{"compound": "orthorhombic calcium metagermanate perovskite", "method": "rVV10", "K_0 [GPa]": 161, "lab value": "bulk modulus 194 GPa (orthorhombic perovskite, single crystal, high-pressure single-crystal X-ray diffraction)"}
{"compound": "calcium zinc phosphide (Ca2ZnP2)", "space_group": "Cmc2_1, no. 36", "method": "r2SCAN", "K_0 [GPa]": 59}